{"compound": "SrAuGa3", "space_group": "Cmcm", "method": "r²SCAN", "remark": "metallic, and in good metals electrons carry most of the heat", "Pugh ratio (K/G)": 2.24, "longitudinal elastic wave velocity (vl) [km s⁻¹]": 3.75, "shear wave velocity [km s⁻¹]": 1.98, "average speed of sound [km s⁻¹]": 2.22, "T_Debye [K]": 239, "amorphous limit of the lattice thermal conductivity [W/(m·K)]": 0.56}
{"compound": "BaLa₂Se₃", "space_group": "P-3m1, trigonal", "method": "LDA", "N(E) within ~0.2 eV of EF [states/eV per atom]": 0.459}
{"compound": "Zn4(P2S6)3", "space_group": "C2/m", "experiment": "volume 22.62 Å³/atom (diffraction)", "method": "r²SCAN+rVV10", "mean atomic volume [Å³/atom]": 22.4}
{"compound": "Y₅Rh₄Au", "space_group": "P4/mmm, tetragonal", "method": "r²SCAN", "remark": "metallic, and in good metals electrons carry most of the heat", "Pugh ratio (K/G)": 3.03, "longitudinal elastic wave velocity (vl) [km s⁻¹]": 4.33, "shear wave velocity [km s⁻¹]": 2.07, "average speed of sound [km s⁻¹]": 2.33, "T_Debye [K]": 253, "amorphous limit of the lattice thermal conductivity [W/(m·K)]": 0.63}
{"compound": "Al4NP3", "space_group": "Amm2", "method": "PBEsol", "modulus of rigidity (Hill average) [GPa]": 49.98, "E_Hill [GPa]": 128.1, "Hill-averaged Poisson ratio": 0.281, "Vickers hardness predicted by an empirical model [GPa]": 7.548, "longitudinal wave velocity of the polycrystalline aggregate [km s⁻¹]": 8.024, "vt (polycrystal) [km s⁻¹]": 4.427}
{"compound": "HfIr", "space_group": "P2₁/m, monoclinic", "method": "r²SCAN", "L*": 76, "a* value": 1, "b* (CIELAB color)": 5, "C* value in CIELAB color space": 5}
{"compound": "Y7Pt2Se2", "space_group": "Imm2", "method": "r²SCAN", "mean atomic volume [Å³/atom]": 25.6}
{"compound": "(110) NaCdVO₄ surface", "space_group": "Cmcm, orthorhombic", "system": "O termination above V, Na and 2 O, from the bulk band edges", "method": "r²SCAN", "surface ionisation energy [eV]": 7.17}
{"compound": "(100) Ca₂BiRu₂O₇ surface", "space_group": "Cmc2₁, orthorhombic", "method": "r²SCAN+rVV10", "work function Φ [eV]": 2.65}
{"compound": "CsRb(ClO3)2", "space_group": "C2/c", "method": "r²SCAN", "E(VB) − E(VB−1) [eV]": 0.00}
{"compound": "Sr₂FeMoO₆", "space_group": "Fm-3m, cubic", "experiment": "Sr2FeMoO6 (tetragonal double perovskite, I4/m): saturation moment per atom 0.37 μB (polycrystal, 8.8% Fe/Mo antisite disorder, magnetisation curve)", "method": "r²SCAN", "magnetic moment [μB/atom]": 0.40}
{"compound": "BiPd₂O₄", "space_group": "P-1, triclinic", "method": "r²SCAN", "αs (opaque sample) [%]": 69, "T_vis of a 10 nm film [%]": 45, "width of the energy range where the principal components of Re ε differ in sign [eV]": 0.20, "mean imaginary dielectric constant ε₂ due to interband transitions at wavelengths of 800 to 2500 nm": 2.9}
{"compound": "Sr₃Al₂P₄", "space_group": "C2/c, monoclinic", "system": "point defect P_Al", "method": "r²SCAN with HSE06 band edges", "remark": "further charges may be stable", "ZPL position for electron capture by a center of charge +2 [eV]": 1.15, "Franck-Condon shift dFC for capture of an electron by a center of charge +2 [eV]": 0.48, "mean phonon energy Eph for capture of an electron by the +2 charge state [meV]": 26, "S (Huang–Rhys, lower bound) for e⁻ capture at q = +2": 18.6, "classical barrier for nonradiative electron capture in the +2 charge state [eV]": 0.24, "peak photon energy emitted if electron capture by the +2 charge state is radiative [eV]": 0.67}
{"compound": "ordered ZnSn₀.₅Si₀.₅As₂", "space_group": "I-4, tetragonal", "system": "point defect Al_Sn, under the most favorable growth conditions for the defect", "method": "r²SCAN with HSE06 band edges", "defect formation enthalpy with the Fermi energy at midgap [eV]": -0.16}
{"compound": "Ga₂Te₅", "space_group": "I4/m, tetragonal", "method": "r²SCAN+rVV10", "mean atomic volume [Å³/atom]": 31.4}
{"compound": "CaFeSi₄O₁₀", "space_group": "P4/ncc, tetragonal", "method": "HSE06", "largest magnitude of the magnetisation integrated over one Fe-centred atomic sphere [μB]": 3.46}
{"compound": "(110) LiSr₃IrO₆ surface", "space_group": "C2/c, monoclinic", "system": "O termination above LiSr", "method": "r²SCAN", "work function Φ [eV]": 3.67}
{"compound": "ordered In₀.₂Ga₀.₄Al₀.₄As", "space_group": "I-4m2, tetragonal", "system": "uniaxial strain ∥ [110]: -3%", "method": "r²SCAN", "lowest q = 0 optical phonon frequency ν_opt (minus sign if imaginary) [1/cm]": 51.95}
{"compound": "Ca₆PdSb₂", "space_group": "P-62m, hexagonal", "method": "r²SCAN+rVV10", "mean Bader atomic volume of calcium [Å3]": 16.8, "mean Bader atomic volume of palladium [Å3]": 57.8, "mean Bader atomic volume of antimony [Å3]": 54.2}
{"compound": "TaTiVMo₅", "space_group": "I4mm, tetragonal", "method": "optPBE-vdW", "ΔHf [eV/atom]": -0.12}
{"compound": "IrRh3", "system": "(111) film, about 11 Å thick", "method": "LDA", "N(E) within ~0.2 eV of EF [states/eV per atom]": 1.440}
{"compound": "Sr₂FeAl₃O₈", "space_group": "P2₁, monoclinic", "method": "r²SCAN+U", "Sr RMS displacement per axis at 0 K [angstrom]": 0.043, "Fe RMS displacement per axis at 0 K [angstrom]": 0.040, "Al RMS displacement per axis at 0 K [angstrom]": 0.044, "O RMS displacement per axis at 0 K [angstrom]": 0.060}
{"compound": "VNi2Ge", "space_group": "I4/mmm", "method": "PBEsol", "calculated energy gap [eV]": 0.00}
{"compound": "C₁₃H₁₆Br₂Zr", "space_group": "P-1, triclinic", "method": "r²SCAN+rVV10", "shear modulus [GPa]": 5.4, "Young's modulus of elasticity [GPa]": 13.9, "Poisson's ratio": 0.28, "ρ [g/cm3]": 2.05, "bulk modulus under hydrostatic loading [GPa]": 10.5, "universal elastic anisotropy index": 0.72}